The ionization energy of sodium is 5.14 eV. The measured ionization energy of rubidium is 4.18 eV. What is the ionization energy of copper? It is 7.73 eV. The element krypton has an ionization energy of 14.00 eV.